Computed values

formula & space group & case & theory & remark & result & lab value \\
\hline
VLaO$_4$ & P4/nbm, No. 125 & (1 0 0) surface plane, 5.7 Å thick film & PBEsol & - & surface IP 7.06 eV & - \\
GaIr$_3$V$_2$ & P4/mmm, No. 123 & - & r2SCAN & - & incompressibility 260 GPa & - \\
AuNaTe$_2$ & P2$_1$/c, No. 14 & - & r2SCAN+rVV10 & - & theoretical energy band gap 0.77 eV & - \\
Pb$_4$SeS$_2$Te & Cmmm, No. 65 & - & HSE06 & - & density 7.763 g/cm^3; mean nearest-neighbour (NN) spacing 3.055 angstrom; a-axis lattice constant 8.728 angstrom; b lattice parameter 12.35 angstrom; unit-cell edge length c 4.364 angstrom; mean Se–neighbor distance (6 nearest neighbors) 3.024 angstrom & - \\
CsSmO2 & P63/mmc & holes & HSE06 & - & thermopower S with 1e+18 carriers/cm³ at 600 K 813 μV/K; thermopower S with 1e+19 carriers/cm³ at 600 K 615 μV/K; thermopower S with 1e+20 carriers/cm³ at 600 K 420 μV/K; thermopower S with 1e+21 carriers/cm³ at 600 K 243 μV/K & - \\
AgZrY$_2$ & P4/mmm, No. 123 & - & r2SCAN & - & mean Bader charge on yttrium atoms 1.22 e; mean Bader charge on zirconium atoms -1.03 e; mean Bader charge on silver atoms -1.41 e & - \\
ZnTe & P6$_4$22, No. 181 & (10$\bar{1}$2) surface plane, ZnTe termination above ZnTe and ZnTe & r2SCAN+rVV10 & - & outward displacement of the outermost Zn atoms relative to the slab centre -0.98 angstrom; outward displacement of the outermost Te atoms relative to the slab centre 0.24 angstrom & - \\
Ru$_2$TiP$_3$ & Pmn2$_1$, No. 31 & - & r2SCAN+rVV10 & the magnetic order is undecided & maximum on-site magnetic moment 0.14 Bohr magnetons; saturation magnetization 0.03 T; unsigned degree of spin polarisation at E$_F$ 0.00 %; lowest energy among non-FM spin configurations, referenced to FM 1 meV per magnetic atom & - \\
SrCo$_2$As$_2$O$_8$ & R$\bar{3}$, No. 148 & - & r2SCAN+U & - & width of the fully spin-polarized energy window below the VBM 0.26 eV; spin splitting between the conduction band edges 0.19 eV & - \\
BaW2S6 & C2/m & - & PBEsol & - & incompressibility 49 GPa & - \\
AlBN$_2$ & P3m1, No. 156 & neutral v$_{B}$, 36-atom host supercell & r2SCAN & doubtful & largest atomic spin magnetic moment 0.514 Bohr magnetons & - \\
GaICl$_6$ & P2$_1$, No. 4 & - & r2SCAN+rVV10 & - & cell volume per atom 28.4 Å3/atom & - \\
InAlY$_2$O$_6$ & Cm, No. 8 & (100) plane strained biaxially by -1% & r2SCAN & - & energy relative to the unstrained structure 2.275 meV atom⁻¹; average in-plane normal stress (+ tensile, − compressive) -2.885 GPa & - \\
wurtzite-stannite SnHgAg$_2$S$_4$ & - & In$_{Sn}$, substituted fraction x = 1/4 & HSE06 & - & theoretical largest gap near E$_F$ 0.992 eV; theoretical occupied-unoccupied gap 0.000 eV & undoped SnHgAg2S4 (wurtzite-stannite, Pmn21): band gap = 1.32 eV \\
YLa$_2$Mg & I$\bar{4}$m2, No. 119 & (1 0 0) surface plane, 9.9 Å thick film & HSE06 & - & E$_{vac}$ − E$_F$ 2.88 eV & - \\
GaN–amorphous Dy$_{0.9}$Zr$_{0.1}$O$_{1.55}$ interface & - & - & r2SCAN with hybrid band edges & a learned potential made the glass; 4f levels left out & E$_v$(semiconductor) - E$_v$(insulator) 1.068 eV & - \\
thiospinel MnCo$_2$S$_4$ & - & - & r2SCAN & - & modulus of elasticity in shear 50.5 GPa; elastic modulus 130 GPa; transverse contraction ratio 0.29; density 4.46 g/cm^3; bulk modulus −V(∂P/∂V) 104 GPa; universal anisotropic index 0.12 & - \\
IrCuAcO$_5$ & P$\bar{1}$, No. 2 & - & r2SCAN+U & - & Cu 3d electron count per atom (filled states) 9.2; mean energy of the filled copper 3d states measured from the valence band edge -4.05 eV; Ac 6d electron count per atom (filled states) 1.0; mean energy of the filled actinium 6d states measured from the valence band edge -3.97 eV; Ac 5f electron count per atom (filled states) 0.4; mean energy of the filled actinium 5f states measured from the valence band edge -3.58 eV & - \\
BaNiS$_2$O$_8$ & C2/m, No. 12 & - & r2SCAN+U & without LO-TO splitting & ω$_{max}$(Γ) 1247 cm⁻¹ & - \\
TaO2 & I41/a & holes & HSE06 + SOC & The holes are so heavy that they may hop rather than move in bands, which the calculation assumes & peak thermoelectric power factor per relaxation time at 300 K 5.1 ×10¹⁰ W/(m K² s); peak thermoelectric power factor per relaxation time at 600 K 14 ×10¹⁰ W/(m K² s); peak thermoelectric power factor per relaxation time at 900 K 19 ×10¹⁰ W/(m K² s) & - \\
Ti$_3$NiS$_6$ & R$\bar{3}$, No. 148 & - & r2SCAN & - & absorption cross section per particle volume (C$_{abs}$/V) for a small sphere immersed in water, 400 to 700 nm 15 μm²/μm³; absorption cross section per particle volume (C$_{abs}$/V) for a small sphere immersed in water, 700 to 1350 nm 6.9 μm²/μm³ & - \\
Sc$_2$NS & P6$_3$/mmc, No. 194 & - & r2SCAN & - & density 3.93 g/cm^3; signed distance to the hull of all other phases (positive above) 36 meV atom⁻¹; cohesive energy 6.07 eV/atom; density of states at the Fermi level 0.42 per eV per atom & - \\
ZrNiCu & Cmcm & neutral Zr vacancy, Zr-rich & r2SCAN & ends as Cu on Zr's site beside a vacancy of Cu & formation enthalpy 3.71 eV & - \\
CaF$_2$ & Pnnm, No. 58 & - & r2SCAN+D4 & - & cell volume per atom 15.7 Å3/atom & CaF2 (Fm-3m): volume = 13.59 Å³/atom (diffraction) \\
YCuSnS3 & Ama2 & - & r2SCAN shifted to the HSE06 gap & - & refractive index in the long-wavelength limit 2.79; ε$_∞$ 7.77; refractive index at 589 nm 3.07; static electronic birefringence 0.061; optical anisotropy Δn (589 nm) 0.087; absorption threshold for vertical transitions at α = 1 μm⁻¹ 2.62 eV & - \\
Ga7AlAs8 & F-43m & - & r2SCAN & - & mass-specific heat capacity at 300 K 0.332 J/g·K & - \\
BaBi2S4 & Cmcm & - & HSE06 & - & strong optical absorption onset E$_{onset}$ at 10 μm⁻¹ 2.487 eV; reflectivity R(λ = 589 nm) 33.16 %; refractive index at 589 nm 3.712; refractive index at 193 nm 1.322; extinction coefficient k at 193 nm 1.577 & - \\
BaGeTe2 & C2/c & - & r2SCAN and r2SCAN+rVV10 & - & low-frequency dielectric constant 26.2 & - \\
SnLa$_4$Sb$_2$Te & I$\bar{4}$m2, No. 119 & - & HSE06 & - & theoretical band-gap energy (incl. SOC) 0.00 eV & - \\
In$_4$AuPd$_2$ & R$\bar{3}$m, No. 166 & - & r2SCAN & - & nearest-neighbour Pd–In distance 2.71 angstrom; nearest-neighbour Pd–Au distance 2.78 angstrom & - \\
Rh$_2$FeMg & P4/mmm, No. 123 & - & r2SCAN & - & Mg local moment -0.05 Bohr magnetons; Fe local moment 3.44 Bohr magnetons; Rh local moment 0.63 Bohr magnetons & - \\
Fm-3m Ir(110) on P-3m1 La2O3(0001) & - & - & r2SCAN+rVV10 & - & shortest film–substrate distance 2.06 angstrom; dipole potential step across the interface 1.23 eV & - \\